First-principles data

At the PBEsol+DMFT at 600 K with a fixed double counting, paramagnetic level, Li<sub>5</sub>Fe<sub>3</sub>Co<sub>2</sub>RuAs<sub>6</sub> (space group Pmm2, #25) (double counting: fixed, bands: pbesol, kelvin: 600) shows a DMFT gap in the paramagnetic phase of 0.0 eV, a mass renormalisation factor within DMFT of 2.13, a γ<sub>DMFT</sub> per f.u. of 52.8 mJ/(mol K²), a DMFT long-time local moment along one axis in the paramagnetic state, maximum over sites of 1.14 μ_B and a largest equal-time local moment ⟨m_z²⟩^(1/2) from dynamical mean-field theory (DMFT) of 2.12 μ_B. At the PBEsol+DMFT at 600 K with a fixed double counting, paramagnetic level, Ti4CrCuGe5 (space group I222) shows a DMFT gap in the paramagnetic phase of 0.0 eV, a mass renormalisation factor within DMFT of 1.37, a γ<sub>DMFT</sub> per f.u. of 26.4 mJ/(mol K²), a DMFT instantaneous local magnetic moment of 2.272 μ_B and a DMFT persistent local moment of 0.90 μ_B. According to PBEsol+DMFT at 600 K with a fixed double counting, paramagnetic, Co<sub>7</sub>Ge (space group Im-3m, #229) (double counting: fixed, bands: pbesol, kelvin: 600) has a DMFT gap in the paramagnetic phase of 0.0 eV, a mass renormalisation factor within DMFT of 3.45, a γ<sub>DMFT</sub> per f.u. of 312.3 mJ/(mol K²), a DMFT long-time local moment along one axis in the paramagnetic state, maximum over sites of 1.42 μ_B and a largest equal-time local moment ⟨m_z²⟩^(1/2) from dynamical mean-field theory (DMFT) of 1.80 μ_B. At the r2SCAN+DMFT at 600 K with a fixed double counting, paramagnetic level, NbVP (space group Pnma, #62) shows a DMFT gap in the paramagnetic phase of 0.0 eV, a mass renormalisation factor within DMFT of 1.16, a γ<sub>DMFT</sub> per f.u. of 5.2 mJ/(mol K²), a largest equal-time local moment ⟨m_z²⟩^(1/2) from dynamical mean-field theory (DMFT) of 1.76 μ_B and a DMFT long-time local moment along one axis in the paramagnetic state, maximum over sites of 0.13 μ_B. According to r2SCAN+DMFT at 600 K with a fixed double counting, paramagnetic, Mn2NbSn (space group Fm-3m) (double counting: fixed, bands: r2scan, kelvin: 600) has a DMFT gap in the paramagnetic phase of 0.0 eV, a DMFT long-time local moment along one axis in the paramagnetic state, maximum over sites of 1.03 μ_B and a largest equal-time local moment ⟨m_z²⟩^(1/2) from dynamical mean-field theory (DMFT) of 2.24 μ_B. According to PBEsol+DMFT at 600 K with a fixed double counting, paramagnetic, Y3MnC4 (space group Immm, orthorhombic) (double counting: fixed, bands: pbesol, kelvin: 600) has a DMFT gap in the paramagnetic phase of 0.0 eV, a DMFT long-time local moment along one axis in the paramagnetic state, maximum over sites of 2.37 μ_B and a largest equal-time local moment ⟨m_z²⟩^(1/2) from dynamical mean-field theory (DMFT) of 2.88 μ_B. According to r2SCAN+DMFT at 600 K with a fixed double counting, paramagnetic, ScZr<sub>4</sub>Ti<sub>3</sub>Fe<sub>16</sub> (space group P-43m, #215) (double counting: fixed, bands: r2scan, kelvin: 600) has a DMFT gap in the paramagnetic phase of 0.0 eV, a DMFT long-time local moment along one axis in the paramagnetic state, maximum over sites of 0.59 μ_B and a largest equal-time local moment ⟨m_z²⟩^(1/2) from dynamical mean-field theory (DMFT) of 1.87 μ_B. At the PBEsol+DMFT at 600 K with a fixed double counting, paramagnetic level, VCr<sub>3</sub>MnSn (space group P3m1, #156) (double counting: fixed, bands: pbesol, kelvin: 600) shows a DMFT gap in the paramagnetic phase of 0.0 eV, a DMFT long-time local moment along one axis in the paramagnetic state, maximum over sites of 3.16 μ_B and a largest equal-time local moment ⟨m_z²⟩^(1/2) from dynamical mean-field theory (DMFT) of 3.54 μ_B. At the r2SCAN+DMFT at 600 K with a fixed double counting, paramagnetic level, NbV<sub>6</sub>W<sub>2</sub> (space group P-3m1, #164) (double counting: fixed, bands: r2scan, kelvin: 600) shows a DMFT gap in the paramagnetic phase of 0.0 eV, a mass renormalisation factor within DMFT of 1.21, a γ<sub>DMFT</sub> per f.u. of 33.3 mJ/(mol K²), a DMFT long-time local moment along one axis in the paramagnetic state, maximum over sites of 0.30 μ_B and a largest equal-time local moment ⟨m_z²⟩^(1/2) from dynamical mean-field theory (DMFT) of 1.87 μ_B. At the r2SCAN+DMFT at 600 K with a fixed double counting, paramagnetic level, Fe<sub>3</sub>Al<sub>2</sub> (space group R-3m, #166) shows a DMFT gap in the paramagnetic phase of 0.0 eV, a largest equal-time local moment ⟨m_z²⟩^(1/2) from dynamical mean-field theory (DMFT) of 2.05 μ_B and a DMFT long-time local moment along one axis in the paramagnetic state, maximum over sites of 1.20 μ_B. According to PBEsol+DMFT at 600 K with a fixed double counting, paramagnetic, Pd2NiIn (space group Fm-3m) (double counting: fixed, kelvin: 600) has a DMFT gap in the paramagnetic phase of 0.0 eV, a mass renormalisation factor within DMFT of 2.00, a γ<sub>DMFT</sub> per f.u. of 9.2 mJ/(mol K²), a DMFT long-time local moment along one axis in the paramagnetic state, maximum over sites of 0.40 μ_B and a largest equal-time local moment ⟨m_z²⟩^(1/2) from dynamical mean-field theory (DMFT) of 1.03 μ_B. According to r2SCAN+DMFT at 600 K with a fixed double counting, paramagnetic, Ti<sub>5</sub>AlSb<sub>2</sub> (space group I4/mcm, #140) has a DMFT gap in the paramagnetic phase of 0.0 eV, a mass renormalisation factor within DMFT of 1.23, a γ<sub>DMFT</sub> per f.u. of 15.4 mJ/(mol K²), a DMFT instantaneous local magnetic moment of 1.644 μ_B and a DMFT persistent local moment of 0.20 μ_B. According to PBEsol+DMFT at 600 K with U = 6.5 eV, paramagnetic, NiMoCl<sub>6</sub> (space group R-3, #148) (u: 6.5, double counting: following, kelvin: 600) has a DMFT gap in the paramagnetic phase of 0.0 eV, a DMFT long-time local moment along one axis in the paramagnetic state, maximum over sites of 1.90 μ_B and a largest equal-time local moment ⟨m_z²⟩^(1/2) from dynamical mean-field theory (DMFT) of 2.37 μ_B. According to PBEsol+DMFT at 600 K with a fixed double counting, paramagnetic, V<sub>5</sub>Se<sub>8</sub> (space group C2/m, #12) (double counting: fixed, bands: pbesol, kelvin: 600) has a DMFT gap in the paramagnetic phase of 0.0 eV, a DMFT persistent local moment of 2.19 μ_B and a DMFT instantaneous local magnetic moment of 2.567 μ_B. At the r2SCAN+DMFT at 600 K with U = 7.1 eV, paramagnetic level, wolframite nickel(II) tungstate (u: 7.1, double counting: following, bands: r2scan, kelvin: 600) shows a DMFT gap in the paramagnetic phase of 3.3 eV, a DMFT long-time local moment along one axis in the paramagnetic state, maximum over sites of 1.82 μ_B and a largest equal-time local moment ⟨m_z²⟩^(1/2) from dynamical mean-field theory (DMFT) of 1.87 μ_B. Experimentally, NiWO4 (monoclinic wolframite, P2/c) has a band gap of 3.0 eV (powder, 300 K, optical absorption). According to PBEsol+DMFT at 600 K with U = 5.6 eV and a fixed double counting, paramagnetic, HfFe<sub>6</sub>Ga<sub>6</sub> (space group Immm, #71) (u: 5.6, double counting: fixed, bands: pbesol, kelvin: 600) has a DMFT gap in the paramagnetic phase of 0.0 eV, a mass renormalisation factor within DMFT of 3.55, a γ<sub>DMFT</sub> per f.u. of 251.7 mJ/(mol K²), a DMFT long-time local moment along one axis in the paramagnetic state, maximum over sites of 1.44 μ_B and a largest equal-time local moment ⟨m_z²⟩^(1/2) from dynamical mean-field theory (DMFT) of 2.16 μ_B.